Computed values

formula & space group & system & functional & remark & result & experimental value \\
\hline
LaMnO6Po & C2/c & - & r2SCAN+U & - & cell volume per atom 14.3 Å³ per atom & - \\
GaN & R3m & - & PET-OMAD-S (machine-learned potential) & - & cell volume per atom 11.4 Å³ per atom & GaN (P63mc): volume = 11.52 Å³/atom (diffraction) \\
Mn4O9Ta2 & P-3c1 & manganese–tantalum anti-site defect pair, charge: 0 & r2SCAN+U & - & antisite pair formation energy (nearby sites) 1.48 eV & - \\
BiInV2O8 & P-3m1 & - & r2SCAN & - & bulk modulus K 105 GPa & - \\
CrLaO6Y & P-1 & - & r2SCAN & - & E_f -3.02 eV per atom & - \\
Mg30CoAlO32 & P4/mmm & - & r2SCAN+U & - & modulus of elasticity in shear 131 GPa; Young's modulus 313 GPa; Poisson coefficient 0.19; crystallographic density Dx 3.71 g/cm^3; bulk modulus of elasticity 168 GPa; universal anisotropy index A^U 0.14 & - \\
BaRh2Zn5 & Immm & - & r2SCAN & - & Ba-site Vzz -9.29 ×10²¹ V/m²; electric field gradient asymmetry η at the barium nucleus 0.52; magnitude of the Ba quadrupole coupling constant 53.0 MHz; highest Ba NQR frequency 27.7 MHz; Rh-site Vzz 1.26 ×10²¹ V/m²; electric field gradient asymmetry η at the rhodium nucleus 0.45 & - \\
FrSmO2 & R-3m & - & HSE06 & 4f levels left out & calculated bandgap energy 3.75 eV & - \\
Ag2Ga3Zn & Pmm2 & - & r2SCAN & - & ε″ (interband, 0.5 eV) 168; ε″ (interband, 0.75 eV) 116; ε″ (interband, 1 eV) 62; ε″ (interband, 1.25 eV) 44; ε″ (interband, 1.5 eV) 32; ε″ (interband, 2 eV) 19 & - \\
(001) AsNa2NbO6 surface & C2/c & terminated by a half-occupied layer of O, with O, NaOAs, Nb, 2 O, O, 2 Na, O, 2 O, Nb, NaOAs, O, 2 O and O beneath, from the bulk band edges & r2SCAN & - & surface electron affinity (EA) 4.01 eV & - \\
InIrNiZn & F-43m & - & r2SCAN & - & ε″ (interband, 0.5 eV) 37; ε″ (interband, 0.75 eV) 30; ε″ (interband, 1 eV) 20; ε″ (interband, 1.25 eV) 18; ε″ (interband, 1.5 eV) 18; ε″ (interband, 2 eV) 16 & - \\
AlO3Si & P-31m & - & HSE06 & - & optical dielectric constant 2.90; refractive index 1.70; optical anisotropy Δn 0.012; sub-gap reflectivity R 0.068; αel 4.98 Å³ per formula unit & - \\